Simulation summary

At the LDA level, TlYTe2 (space group R-3m, No. 166) shows a volume of 31.5 Å³ per atom.
According to PET-OMAD-S (machine-learned potential), A15 Ti3Sb has a formation energy of -0.44 eV per atom.
At the HSE06, on the structure from r²SCAN level, Ruddlesden-Popper Sr2TiO4 (space group I4/mmm, No. 139) shows an electronic permittivity in HSE06 of 4.21. Measurements on it find an electronic permittivity of 4.5 (powder, infrared reflectivity fit).
At the HSE06 level, the (100) surface of AgCuIn2S4 (space group I-4) (5.6 Å film) shows a calculated band gap of 1.65 eV.
At the r²SCAN level, CsCuF6 (space group P42/mcm, No. 132) shows a density of 3.55 g/cm³, an energy above competing phases of 49 meV/atom and a cohesive energy of 2.85 eV/atom.
According to PET-OMat-S (machine-learned potential), MoCoRhCu (space group I-4m2) has a shear modulus (Hill average) of 76.13 GPa, a Young's modulus (Hill average) of 204.9 GPa, an elastic constant C11 of 286.5 GPa, an elastic constant C12 of 215.5 GPa, an elastic constant C13 of 176.9 GPa and an elastic constant C33 of 282.9 GPa.
At the r²SCAN level, La6CdIn (space group R32, No. 155) shows a density of 6.76 g/cm³, an energy above competing phases of 16 meV/atom, a cohesive energy of 3.66 eV/atom and a states at Fermi level of 1.14 per eV per atom.
According to r²SCAN+rVV10, Pr3Pt2 (space group R-3) has a volume of 26.7 Å³ per atom.
According to LDA, rock-salt KBr (space group Fm-3m) has a hole mass (harmonic mean over directions) of 1.324 m_e.
According to r²SCAN, Ti4Co7Ge3Si3 (space group R3m) (-2% biaxial strain in the (0001) plane) (remark: doubtful: the average over energy may be far from the value at the Fermi level itself, and can even change the other way) has a density of states within about 0.4 eV of the Fermi level of 0.702 states/eV per atom.
At the G0W0 from r²SCAN level, perovskite HoScO3 (remark: 4f levels left out) shows a least direct gap by G0W0 from r2SCAN of 7.25 eV and an excess of the least direct gap over the band gap by G0W0 from r2SCAN of 0.06 eV. Experiment gives HoScO3 (Pnma) a band gap of 5.95 eV (film, ellipsometry).
At the PBE level, Ba5Hg3Pb3 (space group P-6m2, No. 187) shows a formation energy of -0.47 eV per atom.
According to r²SCAN, BaGa3Sn (space group I4mm, No. 107) has a phonon-limited resistivity at 300 K of 20.4 μΩ cm.
At the PBEsol level, Sc2Si (space group P63/mmc, No. 194) shows a formation energy of -0.63 eV per atom.
According to PBEsol, the (100) surface of In3P2As (space group Imm2) (6.3 Å film) has a surface ionization energy of 5.11 eV.
At the r²SCAN level, TiVMo (space group Pnma, No. 62) shows a volume of 15.3 Å³ per atom.
According to r²SCAN, Rb2Nb3Tc3Te6 (space group Pm, No. 6) has a magnetic moment of 0.00 μB per atom.
At the r²SCAN+D4 level, NH4H2PBr2 (space group C2/m, No. 12) shows a magnetic moment of 0.00 μB per atom.
At the r²SCAN+rVV10 level, ordered Cs0.5Na2.5As (space group P3m1, No. 156) shows a magnetic moment of 0.00 μB per atom.
According to PBEsol, AuCu3Sn4 (space group C2/m, No. 12) (-0.75% (001) biaxial strain) (remark: doubtful) has a mean in-plane stress, positive in tension of -1.156 GPa.
According to HSE06, LaGaN2 (space group I-42d) has a formation energy of -0.82 eV per atom.
At the GW (G0W0 from PBEsol) level, ordered Sc0.5In0.5N (space group P-4m2, No. 115) (uniaxial strain ∥ [001]: +2.4%, transverse dimensions constant) shows a calculated band gap of 2.01 eV.
According to r²SCAN+rVV10, Tl2Sn2S5 (space group C2/c, No. 15) has a density of 5.73 g/cm³, an energy above competing phases of 10 meV/atom and a cohesive energy of 3.51 eV/atom. In experiments on Tl2Sn2S5 (C2/c), the density is 5.73 g/cm³ (X-ray density, X-ray diffraction).
According to r²SCAN, SrHfS3 (space group Pnma, No. 62) has an electronic permittivity of 6.53.
At the r²SCAN+U level, Ho2CoPa4O14 (space group C2/m, No. 12) (remark: 4f moments left out) shows a magnetic moment of 0.00 μB per atom.
At the r²SCAN level, fcc Ca (-3% (001) biaxial strain) shows a resistivity times mean free path, ρλ (in the basal plane) of 12.75 10⁻¹⁶ Ω m², a resistivity times mean free path, ρλ (along c) of 13.21 10⁻¹⁶ Ω m², an energy relative to the unstrained cell of 5.135 meV/atom and a mean in-plane stress, positive in tension of -0.704 GPa.
According to r²SCAN, Sc12Co4Ru3 (space group Immm, No. 71) has a largest atomic moment of 1.14 μB, a magnetisation of 0.01 T, a size of the spin polarisation at Fermi level of 17 % and a lead of parallel spins over the best other order of 5 meV per magnetic atom.
According to r²SCAN, Bi2ZnPdO6 (space group P21/c, No. 14) has a density of 9.13 g/cm³, an energy above competing phases of 51 meV/atom and a cohesive energy of 3.81 eV/atom.
At the PBE level, SrTa2O6 (space group P-3, No. 147) shows a density of 6.80 g/cm³, an energy above competing phases of 13 meV/atom and a cohesive energy of 7.08 eV/atom.
According to PET-OMat-S+D3(BJ) (machine-learned potential), a freestanding sheet of ZnPS3 (space group C2/m, No. 12) (1L nanosheet) has a cleavage energy of 0.31 J/m².
At the r²SCAN level, AlB2-type NbB2 (space group P6/mmm) shows a density of 6.86 g/cm³, a cohesive energy of 7.00 eV/atom and a states at Fermi level of 0.33 per eV per atom. Measurements on NbB2 (P6/mmm) find a density of 6.97 g/cm³ (hexagonal) and a cohesive energy of 480.3 kcal/mol (derived from the formation enthalpy).
According to PBE, AlZrBO5 (space group C2/c, No. 15) has a density of 4.70 g/cm³, an energy above competing phases of 93 meV/atom and a cohesive energy of 6.82 eV/atom.